{"compound": "Cs4AuHCl2", "space_group": "No. 10", "system": "uniaxial ε_[010] = +1.5%, ε_⊥ = 0", "method": "PBEsol", "lowest optical phonon at the zone centre (negative if imaginary) [cm⁻¹]": 24.05}
{"compound": "YPdPt", "space_group": "No. 63", "method": "r2SCAN", "states at the Fermi level [per eV per atom]": 0.29}
{"compound": "La4RuIr", "space_group": "Cmmm", "system": "(100) surface, 4.7 Å film", "method": "PBEsol", "remark": "doubtful", "density of states within about 0.2 eV of the Fermi level [states/eV per atom]": 1.140}
{"compound": "Ti2Pt2SnSi", "space_group": "No. 6", "system": "V(Sn) center, Wyck. 1b, frac. coords. 0.37 0.5 0.62", "method": "HSE06", "remark": "further charges may be stable", "transition level above valence band (+2/+1) [eV]": 0.31, "transition level below conduction band (+2/+1) [eV]": 1.13, "transition level above valence band (+1/0) [eV]": 0.67, "transition level below conduction band (+1/0) [eV]": 0.77, "transition level above valence band (0/-1) [eV]": 0.71, "transition level below conduction band (0/-1) [eV]": 0.72}
{"compound": "La17Al4Si9N33", "space_group": "F-43m", "method": "r2SCAN", "bulk modulus [GPa]": 146}
{"compound": "Y4P2Te", "space_group": "R-3m", "method": "r²SCAN+rVV10", "largest spin moment within a sphere [μB]": 0.10}
{"compound": "TiMoC", "space_group": "R3m", "system": "(11-20) surface, 9.1 Å film", "method": "HISS", "remark": "doubtful: the cells may differ in a second way, such as a distortion that only some of them made, so their differences needn't come from the stated change", "density of states within about 0.2 eV of the Fermi level [states/eV per atom]": 0.414}
{"compound": "In0.5Al0.5As0.375Sb0.625/InAs heterojunction, pseudomorphic on InAs(001)", "method": "HSE06+SOC", "electron barrier from the first layer into the second [eV]": -0.979, "hole barrier from the first layer into the second [eV]": 0.284, "theoretical first layer's gap [eV]": 0.995, "theoretical second layer's gap [eV]": 0.300}
{"compound": "CdIn2SiAs4", "space_group": "I-42m", "method": "mBEEF", "theoretical band gap [eV]": 0.58}
{"compound": "LaVO4(010) (P21/c) contacted by Mn2Au(103) (I4/mmm)", "method": "r²SCAN+rVV10 with HSE06 band edges", "remark": "this method failed a lab check: a barrier's change between two metals on one substrate", "electron barrier [eV]": 0.60, "hole barrier [eV]": 4.52}
{"compound": "HgGa2", "space_group": "P-3m1", "system": "(11-22) surface", "method": "r²SCAN+rVV10", "remark": "perhaps lowered by a distortion", "surface energy [J/m²]": 0.57}
{"compound": "SrV2F6", "space_group": "No. 162", "method": "r²SCAN+U and HSE06", "electronic permittivity": 2.18, "ionic permittivity": 3.02, "refractive index": 1.48, "birefringence": 0.039, "reflectance below the gap": 0.037, "electronic polarisability [Å³ per formula unit]": 9.00}
{"compound": "MgZn2", "space_group": "No. 15", "system": "(001) plane strained biaxially by +1.5%", "method": "PBEsol", "density of states within about 0.2 eV of the Fermi level [states/eV per atom]": 0.261, "energy relative to the unstrained cell [meV/atom]": 1.588}
{"compound": "VH2–diamond(111) interface", "method": "r2SCAN", "interface energy [J/m²]": 0.53}
{"compound": "4H-SiC", "system": "diffusion of silicon-site tin via silicon vacancies, q = -2, unpaired electrons: 2", "method": "HSE06", "remark": "this method missed its lab check", "migration barrier (within the (0 0 1) plane) [eV]": 2.95}
{"compound": "Ti2W", "space_group": "No. 164", "method": "r2SCAN", "volume [Å³ per atom]": 16.3}
{"compound": "Tl2CoMnO6", "space_group": "No. 14", "method": "r²SCAN+U", "formation energy [eV per atom]": -1.25}
{"compound": "monoclinic NO2", "space_group": "P21/c", "system": "at 4 GPa", "method": "r²SCAN+D3(BJ)", "remark": "without LO-TO splitting", "highest zone-center phonon frequency [cm⁻¹]": 1814, "experiment": "NO2 (Im-3) at ambient pressure: highest zone-centre phonon = 1724 cm⁻¹ (Raman)"}
{"compound": "TlCuPTeSe2", "space_group": "No. 14", "method": "r2SCAN", "formation energy [eV per atom]": -0.24}
{"compound": "Rb5Co2O4", "space_group": "P-1", "method": "r2SCAN", "elastic constant (C24) [GPa]": 2.5, "elastic constant (C25) [GPa]": -2.0, "elastic constant (C26) [GPa]": 0.4, "elastic constant (C34) [GPa]": 0.5, "elastic constant (C35) [GPa]": -1.0, "elastic constant (C36) [GPa]": -3.5}
{"compound": "NiIr5", "space_group": "No. 65", "method": "r2SCAN", "Curie Weiss temperature [K]": 101}
{"compound": "Hf4CoCu3", "space_group": "No. 25", "method": "r2SCAN", "net magnetic moment [μB per atom]": 0.00}
{"compound": "Sc5ZrZn3", "space_group": "No. 193", "method": "r2SCAN", "largest spin moment within a sphere [μB]": 0.65, "best other order less best altermagnet [meV per magnetic atom]": -8.6}
{"compound": "Ta3Nb2CrC6", "space_group": "P3m1", "system": "-4.5% uniaxial strain along [1-100], other dimensions held", "method": "PBEsol", "density of states within about 0.4 eV of the Fermi level [states/eV per atom]": 0.399, "spin polarisation near the Fermi level [%]": 16.25, "largest spin moment on one atom [μB]": 1.380, "energy relative to the unstrained cell [meV/atom]": 43.57, "uniaxial stress, positive in tension [GPa]": -30.29}
{"compound": "CoRu2Ir3", "space_group": "P21/m", "method": "r2SCAN", "states at the Fermi level [per eV per atom]": 0.81}
{"compound": "HfS3", "space_group": "No. 11", "system": "for T = 300 K", "method": "r²SCAN+rVV10", "median speed (heat carriers along the best direction) [km/s]": 2.5, "median lifetime (heat carriers along the best direction) [ps]": 31}
{"compound": "Cs4Bi2CuCl12", "space_group": "C2/m", "method": "r²SCAN+U+rVV10", "energy above hull [meV/atom]": 2, "density [g/cm³]": 4.13, "formation energy with spin-orbit coupling [eV/atom]": -1.602}
{"compound": "Ba6PtAs2N", "space_group": "No. 14", "method": "r²SCAN+rVV10", "states at the Fermi level [per eV per atom]": 0.089}
{"compound": "Zn4Se2STe", "space_group": "No. 121", "method": "Stillinger-Weber (force field)", "elastic constant C44 [GPa]": 41.06, "highest zone-centre vibration of the computed cell [cm⁻¹]": 419.3, "energy of mixing from Zn4Se3Te and Zn4S3Te in the I-42m structure [meV/atom]": -0.915, "Poisson's ratio (Hill average)": 0.308, "longitudinal speed of sound in a polycrystal [km/s]": 4.860, "transverse speed of sound in a polycrystal [km/s]": 2.560}
{"compound": "ScIn2Ga", "space_group": "No. 123", "method": "r2SCAN", "colour CIELAB (L*)": 87, "colour CIELAB (a*)": 0.00, "colour CIELAB (b*)": 6, "colour CIELAB (C*)": 6}
{"compound": "ScZrCu2As3", "space_group": "P21/m", "method": "r2SCAN", "net magnetic moment [μB per atom]": 0.00}
{"compound": "Y2Mo3O12", "space_group": "No. 32", "system": "F(O) center, Wyck. 4c, x/a = 0.18, y/b = 0.37, z/c = 0.64", "method": "HSE06", "transition level above valence band (+1/0) [eV]": 4.07, "transition level below conduction band (+1/0) [eV]": 0.96}